DFT results

| Compound | Symmetry | Case | Theory | Remark | Result | measured |
|---|---|---|---|---|---|---|
| SrCuSn2 | Cmcm | - | DFT (r2SCAN) | - | constant-volume heat capacity at 50 K 48.8 J/(mol K); constant-volume heat capacity at 100 K 80.0 J/(mol K); constant-volume heat capacity at 200 K 94.0 J/(mol K); constant-volume heat capacity at 298 K 97.2 J/(mol K); constant-volume heat capacity at 600 K 99.2 J/(mol K); constant-volume heat capacity at 1000 K 99.6 J/(mol K) | - |
| BaAg9In4 | I4/mcm | - | DFT (r2SCAN) | - | E_hull 7 meV/atom; cohesive energy per atom 2.86 eV atom⁻¹; DOS at the Fermi level 0.45 per eV per atom; bare electronic specific heat coefficient γ 14.7 mJ/(mol K²); theoretical density 8.67 g/cm^3 | - |
| ordered BaPd3Sb0.5As0.5 | R-3m | - | DFT (r2SCAN) | - | E_hull 48 meV/atom; cohesive energy per atom 4.12 eV atom⁻¹; DOS at the Fermi level 0.52 per eV per atom; bare electronic specific heat coefficient γ 6.15 mJ/(mol K²); theoretical density 8.02 g/cm^3; heat of formation with spin-orbit effects included -0.701 eV atom⁻¹ | - |
| BaSr2Au2 | P2_1/m | - | DFT (r2SCAN) | - | E_hull 27 meV/atom; cohesive energy per atom 3.15 eV atom⁻¹; DOS at the Fermi level 0.64 per eV per atom; bare electronic specific heat coefficient γ 7.50 mJ/(mol K²); theoretical density 6.48 g/cm^3; heat of formation with spin-orbit effects included -0.659 eV atom⁻¹ | - |
| Zr2Al4C5 | R-3m | - | DFT (r2SCAN) | - | average atomic volume at 300 K 12.15 Å³/atom; ρ(300 K) 4.35 g/cm^3; static bulk modulus B0 193 GPa; bulk modulus at 0 K 188 GPa; bulk modulus at 300 K 187 GPa; constant-pressure heat capacity at 300 K 196 J/(mol K) | Zr2Al4C5 (R3m): volume 11.86 Å³/atom (diffraction) |
| Y3Pt2Si2 | Cmcm | - | DFT (r2SCAN) | - | E_hull 7 meV/atom; cohesive energy per atom 5.91 eV atom⁻¹; DOS at the Fermi level 0.57 per eV per atom; bare electronic specific heat coefficient γ 9.31 mJ/(mol K²); theoretical density 8.27 g/cm^3; heat of formation with spin-orbit effects included -1.185 eV atom⁻¹ | - |
| RbTiTe2 | R-3m | double counting: fixed, bands: pbesol, kelvin: 600 | PBEsol+DMFT at 600 K with a fixed double counting | - | magnetic-ion share of the DMFT DOS at the gap edge where that share is smaller (0 if gapless or if a wide band sets the gap) 0.00 %; electronic heat capacity coefficient by DMFT 29.2 mJ/(mol K²) | - |
| AgBiO2 | P2_1/m | - | r2SCAN+rVV10 | - | vibrational entropy at 50 K 18.8 J/(mol K); vibrational entropy at 100 K 46.4 J/(mol K); vibrational entropy at 200 K 89.6 J/(mol K); vibrational entropy at 298 K 122.0 J/(mol K); vibrational entropy at 600 K 186.0 J/(mol K); vibrational entropy at 1000 K 235.6 J/(mol K) | - |
| MgFe4P12O36 | P1 | - | r2SCAN+U | - | E_hull 24 meV/atom; DOS at the Fermi level 0.27 per eV per atom; bare electronic specific heat coefficient γ 33.9 mJ/(mol K²); theoretical density 3.18 g/cm^3 | - |
| Nb2Co3Ir | P6_3/mmc | - | DFT (r2SCAN) | - | E_hull 55 meV/atom; cohesive energy per atom 5.90 eV atom⁻¹; DOS at the Fermi level 1.20 per eV per atom; bare electronic specific heat coefficient γ 16.98 mJ/(mol K²); theoretical density 11.26 g/cm^3; heat of formation with spin-orbit effects included -0.211 eV atom⁻¹ | - |
| zirconium pyroarsenate (ZrAs2O7) | C2/c | - | DFT (r2SCAN) | - | vibrational entropy at 50 K 15 J/(mol K); vibrational entropy at 100 K 52 J/(mol K); vibrational entropy at 200 K 129 J/(mol K); vibrational entropy at 298 K 193 J/(mol K); vibrational entropy at 600 K 335 J/(mol K); vibrational entropy at 1000 K 454 J/(mol K) | - |
| V3Se2Te4 | P-6m2 | - | PBEsol+DMFT | - | coefficient of the T-linear term in the electronic heat capacity 57.330 mJ/(mol K²) | - |
| InScO3 | R3c | - | PET-OMAD-S (machine-learned potential) | - | absolute entropy at 298.15 K 97.65 J/(mol K) | - |
| amorphous Si23Ge14Se63 | - | - | r2SCAN+rVV10 | a learned potential made the glass | phonon contribution to the entropy at 300 K 4.40 k_B per atom; phonon zero-point energy 35.7 meV/atom | - |
| ZrPd3In2 | P4/mmm | - | DFT (r2SCAN) | - | E_hull 80 meV/atom; cohesive energy per atom 4.42 eV atom⁻¹; DOS at the Fermi level 0.27 per eV per atom; bare electronic specific heat coefficient γ 3.84 mJ/(mol K²); theoretical density 9.80 g/cm^3 | - |
| Ba2Zn3Sn | Fmmm | - | DFT (r2SCAN) | - | E_hull 87 meV/atom; cohesive energy per atom 2.35 eV atom⁻¹; DOS at the Fermi level 0.43 per eV per atom; bare electronic specific heat coefficient γ 6.12 mJ/(mol K²); theoretical density 5.40 g/cm^3; heat of formation with spin-orbit effects included -0.395 eV atom⁻¹ | - |